First-principles data

We ran HSE06 on Ag3Au2In5Se10 (P1, No. 1) and found that its calculated band gap is 1.37 eV.

When YRh2Ge2 (I4/mmm, No. 139) is calculated with r2SCAN, the calculated band gap is 0.00 eV.

We ran PBE0 on antifluorite lithium selenide (Fm-3m, No. 225) and found that its calculated band gap is 4.52 eV.

We ran r2SCAN on Hg5Se4Te(100) (I-4m2, No. 119) (6.6 Å thin film) and found that its calculated band gap is 0.77 eV.

We ran r2SCAN+rVV10 on Ca2CuPI2 (P6_3/mmc, No. 194) and found that its calculated band gap is 1.28 eV.

When cubic rubidium lead bromide (Pm-3m, No. 221) is calculated with HSE06, the calculated band gap is 2.12 eV.

When rubidium astatide (RbAt) (Fm-3m, No. 225) is calculated with HSE06, the calculated band gap is 3.95 eV.

When calcium magnesium nitride (CaMg2N2) (P-3m1, No. 164) is calculated with HSE06@PBE, the calculated band gap is 3.27 eV. When it is measured, the band gap is 3.2 eV (trigonal P-3m1, powder, 300 K, diffuse reflectance).

We ran DD-r2SCANH with spin-orbit coupling on vacancy-ordered double perovskite cesium hexabromopalladate(IV) and found that its calculated band gap is 2.41 eV. Experimentally, it has a band gap of 1.6 eV (vacancy-ordered perovskite, direct).

We ran LAK on CSi3 (P3m1) and found that its calculated band gap is 0.00 eV.

We ran HSE06 on Na3MgNbO5 (C2/c, No. 15) and found that its calculated band gap is 5.32 eV.

When CsTa3Te3 (Immm, No. 71) is calculated with r2SCAN+rVV10, the calculated band gap is 0.00 eV.

When zinc-blende AlAs (F-43m) (at 4 GPa) is calculated with GW (G₀W₀@PBE), the calculated band gap is 1.95 eV. In the lab, AlAs (zincblende, F-43m) at ambient pressure shows a band gap of 2.15 eV (300 K, indirect).

When YbAlSi (I4_1md, No. 109) is calculated with r2SCAN, the calculated band gap is 0.00 eV.

When HoIBr2 (C2/m, No. 12) is calculated with HSE06 (remark: 4f levels left out), the calculated band gap is 4.20 eV.

We ran HSE06 on HgZn3Se4 (Pmm2, No. 25) and found that its calculated band gap is 1.53 eV.

We ran r2SCAN on La2ZrAl3 (P6_3/mmc, No. 194) and found that its calculated band gap is 0.00 eV.

When Cs2HgI2F2 (I4/mmm, No. 139) is calculated with DD-r2SCANH with spin-orbit coupling, the calculated band gap is 4.00 eV.

When Zn(NH3)CN2 (Fdd2, No. 43) is calculated with G0W0 with spin-orbit coupling, the calculated band gap is 5.70 eV.

When lithium antimonide (Li3Sb) (Fm-3m, No. 225) (P = 1.5 GPa) is calculated with PBEsol, the calculated band gap is 0.74 eV. As measured, Li3Sb (β, Fm-3m) at ambient pressure has a band gap of 1.25 eV.

When indium triphosphide (InP3) (R-3m, No. 166) is calculated with r2SCAN, the calculated band gap is 0.00 eV.

When BaSrZr2O6 (P4/mmm) (+1.5% biaxial strain in the (001) plane) is calculated with HSE06@PBE, the calculated band gap is 5.01 eV.

When indium(III) selenide (In2Se3) (C2/m, No. 12) is calculated with r2SCAN, the calculated band gap is 0.30 eV. In experiments on In2Se3 (α), the band gap is 1.35 eV.

When LiBe2F5 (C2) is calculated with r2SCAN+rVV10, the calculated band gap is 8.61 eV.